formula  space group  system  method  remark  result  experiment
C4F12Na13  P4/mmm  -  HSE06 hybrid DFT  -  computed least direct gap 3.44 eV  -
WOCl3 (tungsten(V) oxytrichloride)  P-1  -  r²SCAN+rVV10  -  shear modulus 11.9 GPa; Young's modulus 30.2 GPa  -
LiI·H2O  Cmcm  -  r2SCAN meta-GGA  -  energy of formation -1.22 eV/atom  LiH2IO (Pm-3m): formation enthalpy -590.5 kJ/mol (powder, 298.15 K, National Bureau of Standards evaluation of thermochemical measurements)
Mg3MnSe4  P-43m  -  r²SCAN+rVV10  -  density 3.57 g/cm³; energy above competing phases 33 meV/atom; cohesive energy 3.77 eV/atom  -
Ba2ThP2S  P63/mmc  -  r²SCAN+rVV10  -  shear modulus 34.1 GPa; Young's modulus 86.2 GPa  -
O9Ra3Sm4  R32  -  r2SCAN meta-GGA  -  energy of formation -3.29 eV/atom  -
hawleyite (cadmium monosulfide)  -  -  DFT (PBEsol)  without LO-TO splitting  top optical phonon 235 cm-1  CdS (F-43m): highest zone-centre phonon 246 cm⁻¹ (film, 4.1 nm, 100 K, in situ resonant Raman)
Cs2HgSe2  Pbam  -  r2SCAN meta-GGA  -  electronic permittivity 3.91  -
D022 TaAl3  I4/mmm  -  vdW-DF  -  volume 16.4 Å³/atom  volume 15.75 Å³/atom (293 K, diffraction)
L12 Ir3Zr  Pm-3m  -  r2SCAN meta-GGA  -  electron-phonon coupling constant λ 0.320; electrons' mean free path at 300 K 11.19 nm  -
FeNbO6Ra2  P6_3mc  -  r2SCAN meta-GGA  -  computed band gap 1.71 eV  -
ZnBe2N2  P-4m2  -  HSE06 hybrid DFT  -  computed band gap 4.34 eV  -
Ce2ZrO6  P-3m1  -  r2SCAN meta-GGA  -  net moment 0.00 μB/atom  -
LuAuGe  P63mc  +4.5% biaxial strain in the (0001) plane  r2SCAN meta-GGA  -  volume 21.1 Å³/atom  unstrained LuAuGe (P63mc): volume 19.68 Å³/atom (diffraction)
C2Mo2NTa  P-3m1  -  DFT (PBEsol)  -  lowest optical phonon at the zone centre (negative if imaginary) 94.72 cm⁻¹  -
NiS4  P-1  -  r²SCAN+rVV10  -  density 3.18 g/cm³; cohesive energy 3.55 eV/atom  -
ordered Hf0.5Zr0.5B  R3m  -  r2SCAN meta-GGA  -  energy of formation -0.77 eV/atom  -
InPtTe  F-43m  wavelength: 633, thickness: 10  DFT (PBEsol)  -  redness a* -1; yellowness b* 3; chroma C* 3; share of sunlight that a flat surface absorbs 48 %; transmittance of daylight through a film 10 nm thick 14 %; width of the hyperbolic range of photon energy 0.00 eV  -
Cs2AgBiBr6  Fm-3m  at 3 GPa  MS2  -  computed band gap 1.21 eV  Cs2AgBiBr6 (Fm-3m) at ambient pressure: band gap 1.96 eV (indirect)
CO2Th2  P-3m1  -  r2SCAN meta-GGA  -  density 10.11 g/cm³; cohesive energy 7.68 eV/atom  -
CaCd2P2  C2/m  -  PET-OMAD-S (machine-learned potential)  -  volume 21.6 Å³/atom  CaCd2P2 (P-3m1): volume 22.28 Å³/atom (diffraction)
Ga6Se2Te7  C2/m  -  HSE06 hybrid DFT  -  computed band gap 0.00 eV  -
rock-salt sodium fluoride  -  -  DFT (PBEsol)  -  bulk modulus 49 GPa  bulk modulus 46.5 GPa (NaCl structure, 298 K, adiabatic)
AlB2-type vanadium diboride  -  -  r2SCAN meta-GGA  -  lowest optical phonon at the zone centre (negative if imaginary) 479.5 cm⁻¹; resistivity from phonons at 300 K (in the basal plane) 9.316 μΩ cm; resistivity from phonons at 300 K (along c) 6.522 μΩ cm; electron-phonon coupling constant λ 0.319; electrons' mean free path at 300 K 9.420 nm  resistivity 23 μΩ cm (AlB2 type), resistivity 16 μΩ cm (AlB2 type, 293 K)
NbW2CN2  P-6m2  -  PET-OMat-S (machine-learned potential)  -  bulk modulus 345 GPa  -
F2KOTl  P4/mmm  -  HSE06 hybrid DFT  -  computed least direct gap 2.24 eV  -
BiHg3I3  P31m  -  r²SCAN+rVV10  -  volume 35.8 Å³/atom  -
KS2Sb  C2/c  sheared by +2.25% between the [001] and [010] axes  DFT (PBE)  -  mean electron mass 0.49 m_e  -
Mg(OH)2·H2O  P1  -  rev-vdW-DF2  -  volume 7.9 Å³/atom  -
Rb2Sr(TeO3)2  R-3  -  PBEsol, harmonic  -  lowest optical phonon at Γ (negative if imaginary) by PBEsol 54 cm⁻¹; highest phonon at Γ without the LO shift by PBEsol 726 cm⁻¹; lowest phonon among the waves that double the cell (negative if imaginary) by PBEsol 31 cm⁻¹; most imaginary phonon (negative, or 0 if there is none) by PBEsol 0 cm⁻¹; top of the phonon spectrum by PBEsol 738 cm⁻¹; mean phonon frequency by PBEsol 251 cm⁻¹  -
Rb2LiTlF6  Fm-3m  -  r2SCAN meta-GGA  -  density 5.38 g/cm³; cohesive energy 3.74 eV/atom  -
Rb2ReBr6  Fm-3m  -  r²SCAN+rVV10  -  shear modulus 10 GPa; Young's modulus 25 GPa  -